Simulation summary

At the r²SCAN level, NaTlSe2 (space group I-42d) shows a density of 5.00 g/cm³, an energy above competing phases of 8 meV/atom and a cohesive energy of 2.74 eV/atom. According to r²SCAN, trigonal C1 Hf2 N2 Ti1 (space group P3m1) has a volume of 11 Å³/atom. At the VASP (PBEsol with hybrid band edges) level, silicon containing 10^18.8 gallium atoms per cm³ as grown in a 10^−0.5 bar hydrogen ambient at 1200 °C shows a log10 of the holes per cm³ of 18.71, a log10 of the solubility per cm³ of 20.04 and a supersaturation of -0.562 eV. According to GW (G0W0 from PBE), NaCl-type RbH has a calculated band gap of 5.1 eV. As measured, RbH (Fm-3m) has an optical gap of 4.91 eV (at an unstated temperature, by optical transmission). At the r²SCAN level, orthorhombic Mo2CoB4 (molybdenum cobalt boride) (space group Immm) shows a spin polarisation of the current, negative for the minority spin of 0.0 %, a lowest plasma frequency of any direction of 2.36 eV, a highest plasma frequency of any direction of 3.49 eV, a mean product of resistivity and mean free path of 19.5 10⁻¹⁶ Ω m², a resistivity times mean free path, along the best axis of 15.6 10⁻¹⁶ Ω m² and a resistivity times mean free path, along the worst axis of 27.5 10⁻¹⁶ Ω m². At the GGA-PBEsol level, hexagonal intermetallic PdTl (space group P6/mmm) shows a density of 12.26 g/cm³ and a states at Fermi level of 0.44 per eV per atom. According to VASP (PBEsol), WS2, doped with 10^19 cm⁻³ Nb, grown at 1100 °C with anion share 0.75 has a log10 of the holes per cm³ of 18.40, a log10 of the solubility per cm³ of 20.90 and a supersaturation of -1.13 eV. At the GGA-PBEsol level, α-Ga (under uniaxial strain of +0.5% in the [100] direction) (remark: doubtful: the k-mesh, or the interpolation on it, may be too coarse) shows a phonon-limited resistivity at 300 K of 13 μΩ cm. Measurements on unstrained Ga (Cmce) find a resistivity of 13.7 μΩ cm (273 K). At the r2SCAN+U level, monoclinic Ba3Fe2O7 (barium iron oxide) (space group Pm) shows a density of 6.02 g/cm³ and an energy above competing phases of 22 meV/atom. At the r²SCAN level, tetragonal Cs10Cu5O8 (cesium copper oxide) (space group I4/m) (remark: the magnetic order is undecided) shows a largest atomic moment of 0.60 μB, a magnetisation of 0.02 T and a lead of parallel spins over the best other order of 0.0 meV per magnetic atom. According to GGA-PBEsol, tetragonal Ba3ZrTi2Se9 (barium zirconium titanium selenide) (space group P4mm) (+1.2% (100) biaxial strain) has a lattice constant c of 15.41 Å, a density of 5.517 g/cm³, a mean distance to the nearest neighbour of 2.679 Å, a shortest distance from Zr to its first shell of neighbours of 2.520 Å, a longest distance from Zr to its first shell of neighbours of 2.838 Å and a strain normal to the (100) plane of -1.505 %. According to HSE, orthorhombic TbBiTe3 (terbium bismuth telluride) (space group Fddd) (remark: 4f levels left out) has a calculated band gap of 0.9 eV. According to PET-OMAD-S+D3(BJ) (machine-learned potential), monoclinic ordered Hf0.5Ti0.5I4 (space group P2) (under uniaxial strain of +1% in the [100] direction) has a volume of 34 Å³/atom. At the r²SCAN level, tI32-BaGe3 shows a share of sunlight that a flat surface absorbs of 38 %, a plasmonic quality −ε1/ε2 at 555 nm of 0.01, a reflectance at 555 nm of 58 %, a contrast of the reflectance between polarisations at 555 nm of 16 points and a ratio of the second-greatest to the greatest of the three principal plasma energies of 1. At the PBEsol+DMFT at 600 K level, FeScO2(OH)2 (space group Cc) (double counting: following, kelvin: 600) shows a magnetic ions' share of the states at the poorer edge of the gap by DMFT, taken as 0 if there is no gap or a wide band sets it of 41 %. At the r²SCAN level, Ag5Fe3Al2S10 (space group Pm) shows a density of 4.28 g/cm³, an energy above competing phases of 23 meV/atom and a cohesive energy of 3.86 eV/atom. At the r2SCAN+U+rVV10 level, orthorhombic KMnO2 (potassium manganese oxide) (space group Cmc21) shows a calculated band gap of 2.3 eV. At the GFN1-xTB (tight binding) level, zincblende AlP (space group F-43m) (-0.5% (001) biaxial strain) shows a volume of 21 Å³/atom. At the r2SCAN+rVV10 level, hexagonal Cs1 O7 Sb1 Zn4 (space group P63mc) shows a density of 6.33 g/cm³ and a cohesive energy of 4.06 eV/atom. According to r²SCAN, orthorhombic intermetallic GdPtAl (space group Pnma) has a net moment of 0.0 μB/atom. According to GGA-PBEsol, fluorite-type PtSn2 (under uniaxial strain of -3% in the [111] direction) has a phonon-limited resistivity at 300 K of 12 μΩ cm. According to PET-MAD-S 1.6 (machine-learned potential), trigonal B1 In1 P1 Sb1 (space group P3m1) has a lowest optical phonon at the zone centre (negative if imaginary) of 67.33 cm⁻¹. According to r2SCAN+rVV10, trigonal Y4Bi2Te3 (yttrium bismuth telluride) (space group P-3m1) has a density of 6.41 g/cm³, an energy above competing phases of 92 meV/atom and a cohesive energy of 4.68 eV/atom. At the rev-vdW-DF2 level, a sheet of BN (space group P-6m2) (1 layer) shows a cleavage energy of 0.3 J/m2.